First-principles data

According to DFT-r2SCAN, SrNiSnPb2 [#107] has an average DOS within approximately ±0.4 eV of the Fermi level of 0.387 states/eV per atom and an alloy formation enthalpy from the I4mm parent compounds SrNiPb3 and SrNiSn3 of 7.407 meV atom⁻¹. At the DFT-r2SCAN level, Fe2Co4ZnSi [#123] (m/n superlattice, m = 1, n = 1) shows an average DOS within approximately ±0.4 eV of the Fermi level of 0.440 states/eV per atom, a near-E_F spin polarization of -14.32 %, a G_VRH of 110.5 GPa, a polycrystalline Young's modulus (Hill) of 282.1 GPa, a max. atomic spin moment m_s of 2.973 Bohr magnetons and a m_L (most magnetic element) of 0.037 Bohr magnetons. According to DFT-HSE06, MgNiGa [P-62m] has an average DOS within approximately ±0.4 eV of the Fermi level of 0.296 states/eV per atom. According to r2SCAN+SOC, a neutral N vacancy (V_N) (site 2 of 3) in Hf4Zr2C3N3 [#25] (supercell of 24 atoms) has an average DOS within approximately ±0.4 eV of the Fermi level of 0.252 states/eV per atom. According to DFT-PBEsol, Co4Pd [#71] has an average DOS within approximately ±0.4 eV of the Fermi level of 1.058 states/eV per atom, a near-E_F spin polarization of -65.84 % and a max. atomic spin moment m_s of 1.727 Bohr magnetons. At the DFT-PBEsol level, HfMn2AsP [#107] shows an average DOS within approximately ±0.4 eV of the Fermi level of 0.813 states/eV per atom and a total energy with respect to the P4/mmm-ordered phase of -5.590 meV atom⁻¹. According to DFT (LDA), ordered Zr0.75Ti0.25Se2 [#166] (external pressure of 1 GPa) (remark: doubtful) has an average DOS within approximately ±0.4 eV of the Fermi level of 0.209 states/eV per atom. According to DFT-r2SCAN, Ti3VMo4Pd4 [#38] has an average DOS within approximately ±0.4 eV of the Fermi level of 0.639 states/eV per atom and a total energy with respect to the I4mm-ordered phase of -0.222 meV atom⁻¹. At the DFT-PBEsol level, a neutral Ge vacancy (V_Ge) in Y3PtAl3Ge2 [#189] (supercell of 27 atoms) shows an average DOS within approximately ±0.4 eV of the Fermi level of 0.397 states/eV per atom. At the r2SCAN-L level, W incorporated on the Nb sublattice (W_Nb) in NbCrN [#129] (site fraction 1/8) shows an average DOS within approximately ±0.4 eV of the Fermi level of 0.414 states/eV per atom. At the DFT-HSE06 level, W incorporated on the Ta sublattice (W_Ta) (site 1 of 2) in Ta2TiSiC4 [#156] (site fraction 1/8) (remark: doubtful: the cell isn't fully relaxed) shows an average DOS within approximately ±0.4 eV of the Fermi level of 0.319 states/eV per atom. At the WC level, TaNb2W3 [#123] shows an average DOS within approximately ±0.4 eV of the Fermi level of 0.742 states/eV per atom. At the DFT-PBEsol level, Mo3C2P [#155] shows an average DOS within approximately ±0.4 eV of the Fermi level of 0.293 states/eV per atom, a G_VRH of 186.1 GPa, a polycrystalline Young's modulus (Hill) of 464.2 GPa, a maximum zone-centre vibrational frequency of the computational cell of 541.2 cm-1, an alloy formation enthalpy from the P-6m2 parent compounds MoP and MoC of 208.6 meV atom⁻¹ and a Poisson's ratio from the Hill-averaged bulk and shear moduli of 0.247. At the DFT-PBEsol level, Fe2Co5Ni5 [#12] shows an average DOS within approximately ±0.4 eV of the Fermi level of 1.057 states/eV per atom, a near-E_F spin polarization of -55.79 %, a G_VRH of 107.2 GPa, a polycrystalline Young's modulus (Hill) of 278.1 GPa, a max. atomic spin moment m_s of 2.651 Bohr magnetons and a Poisson's ratio from the Hill-averaged bulk and shear moduli of 0.297. According to r2SCAN+SOC, ordered Pt2Ge0.5Si0.5 [#123] has an average DOS within approximately ±0.4 eV of the Fermi level of 0.266 states/eV per atom. At the WC level, ordered NiZn0.5Hg0.5Ga [#47] (m/n superlattice, m = 1, n = 1) (remark: doubtful: the average over energy may be far from the value at the Fermi level itself, and can even change the other way) shows an average DOS within approximately ±0.4 eV of the Fermi level of 0.408 states/eV per atom. At the DFT-r2SCAN level, ordered Sr0.5Ca1.5ZrS2Te2 [#38] shows an average DOS within approximately ±0.4 eV of the Fermi level of 0.259 states/eV per atom. According to BEEF-vdW, Mg substituting for Zn in Ti2TaZn6 [P6/mmm] (1 in 18) has an average DOS within approximately ±0.4 eV of the Fermi level of 0.715 states/eV per atom. According to DFT-r2SCAN, Ta incorporated on the vanadium sublattice (Ta_V) (site 2 of 2) in V4MnIr5 [#123] (Ta doping level: 25%) has an average DOS within approximately ±0.4 eV of the Fermi level of 0.717 states/eV per atom, a near-E_F spin polarization of 17.65 %, a net μ_spin per cell of 7.033 Bohr magnetons and a max. atomic spin moment m_s of 3.815 Bohr magnetons. According to MS-B86bl, Ba5Ga2Al3Sn [#187] has an average DOS within approximately ±0.4 eV of the Fermi level of 0.404 states/eV per atom. According to DFT-PBEsol, In incorporated on the Ge sublattice (In_Ge) in VCo6Ge [#123] (site fraction 1/4) has an average DOS within approximately ±0.4 eV of the Fermi level of 1.299 states/eV per atom, a near-E_F spin polarization of -41.00 %, a net μ_spin per cell of 19.34 Bohr magnetons and a max. atomic spin moment m_s of 1.501 Bohr magnetons. According to r2SCAN+rVV10, hexagonal Fe3Sn has an average DOS within approximately ±0.4 eV of the Fermi level of 0.537 states/eV per atom, a near-E_F spin polarization of -30.08 % and a max. atomic spin moment m_s of 2.768 Bohr magnetons. In experiments on it, the ordered moment is 2.2 μB (for Fe, saturation magnetisation). At the BEEF-vdW level, a neutral Co vacancy (V_Co) (next to 11 Co and 1 Ta) in TaCo8 [#139] (supercell of 27 atoms) shows an average DOS within approximately ±0.4 eV of the Fermi level of 1.180 states/eV per atom, a near-E_F spin polarization of -65.24 %, a net μ_spin per cell of 30.07 Bohr magnetons and a max. atomic spin moment m_s of 1.519 Bohr magnetons. At the DFT-PBEsol level, Zr2AlN [#166] shows an average DOS within approximately ±0.4 eV of the Fermi level of 0.396 states/eV per atom.